First-principles data

compound; symmetry; system; theory; remark; result; lab value
Mg2Y2Au2AgZn; P-4m2; -; DFT (r2SCAN); -; density of states within about 0.2 eV of the Fermi level 0.555 states/eV per atom; -
RhRuTe6; P-1; -; r2SCAN+rVV10; -; mean interband ε2 from 800 to 2500 nm 24; -
Na3VO2(HIO6)·5H2O; P-1; -; r2SCAN+rVV10; -; "mean Bader basin volume (Na) 8.4 Å³; mean Bader basin volume (V) 6.8 Å³; mean Bader basin volume (H) 1.8 Å³; mean Bader basin volume (I) 8.6 Å³; mean Bader basin volume (O) 16.7 Å³"; -
Y4ZnAl3; Imm2; -; DFT (r2SCAN); -; "states at the Fermi level per eV per atom of its element (Y 4d) 0.94; states at the Fermi level per eV per atom of its element (Zn 3d) 0.014; states at the Fermi level per eV per atom of its element (Al 3p) 0.36"; -
C5H9N9; P21/m; -; hybrid DFT (HSE06); -; calculated band gap 4.37 eV; -
M'-type thulium tantalate; -; (11-1) surface, O termination above 2 O; DFT (r2SCAN); -; surface energy 1.03 J/m²; -
Mg6ZrS8; P-3m1; -; hybrid DFT (HSE06); -; net magnetic moment 0.00 μB per atom; -
AuRhTe4; C2/m; -; r2SCAN+rVV10; -; "permittivity at 633 nm (ε1) -7.8; permittivity at 633 nm (ε2) 26"; -
GdBiV5O14(PO4); P1; -; DFT (r2SCAN); -; formation energy -2.50 eV per atom; -
Ca3PI3; I4132; -; an estimate of Ce³⁺'s light (r2SCAN+U ΔSCF and a learned potential's force constants, scaled to measurement); -; estimated energy of Ce³⁺'s 5d-4f emission 2.41 eV; -
Nb4BSe5; C2/m; -; DFT (r2SCAN); -; "permittivity at 633 nm (ε1) 3.1; permittivity at 633 nm (ε2) 18"; -
MgTe2O5; Pbcn; Cl-on-O substitution, 8d: 0.19, 0.21, 0.18; r2SCAN with HSE06 band edges; -; "transition level above valence band (+1/-1) 2.03 eV; transition level below conduction band (+1/-1) 1.34 eV"; -
francium chloride; Pm-3m; -; r2SCAN+rVV10; -; volume 36.3 Å³ per atom; -
Sr2ZnMoO6; C2/m; -; hybrid DFT (HSE06); -; calculated band gap 3.62 eV; Sr2ZnMoO6 (I4/m): band gap = 2.7 eV (powder, diffuse reflectance)
CaSnTe2; P4/mmm; (001) biaxial strain, ε = -1.5%; DFT-LDA; doubtful: the gap is so narrow that the bands may be crossed or inverted; calculated band gap 0.10 eV; -
Zn2Ga12Al5; C2/m; -; DFT (r2SCAN); -; states at the Fermi level 0.34 per eV per atom; -
bismuth magnesium titanate; P1; -; DFT (r2SCAN); -; "electron mass (at 13° from b) 0.38 m_e; electron mass (at 20° from a) 0.39 m_e; electron mass (at 20° from [11−1]) 0.41 m_e"; -
Zn2SnS4; P-42m; -; DFT (r2SCAN); -; "elastic constant (C11) 70.5 GPa; elastic constant (C12) 32.1 GPa; elastic constant (C13) 41.9 GPa; elastic constant (C33) 74.9 GPa; elastic constant (C44) 43.8 GPa; elastic constant (C66) 34.5 GPa"; -
C12H14I2N2O8; P-1; -; r2SCAN+rVV10; -; "electrons per atom (filled shells, N 2p) 3.1; band centre from the valence band top (filled shells, N 2p) -5.73 eV; electrons per atom (filled shells, I 5p) 1.6; band centre from the valence band top (filled shells, I 5p) -4.41 eV"; -
monoclinic zirconia; -; C-on-O substitution, Wyckoff position 4e at (0.43, 0.17, 0.66); r2SCAN with HSE06 band edges; further charges may be stable; emission width at 300 K (electron capture at charge +4) 0.76 eV; -
nickel carbodiimide; P63/mmc; -; DFT (r2SCAN); -; "energy above hull 48 meV/atom; cohesive energy 5.42 eV/atom; density 4.18 g/cm³"; -
LiPuVF6; P-31c; -; hybrid DFT (HSE06); -; calculated band gap 2.68 eV; -
CePt3B; P4mm; -; DFT (r2SCAN); -; states at the Fermi level 0.48 per eV per atom; -
amorphous B63Ca37 oxide; -; -; r2SCAN+rVV10; a learned potential made the glass; "mean Born charge (B) 2.13 e; mean Born charge (Ca) 2.38 e; mean Born charge (O) -1.68 e"; -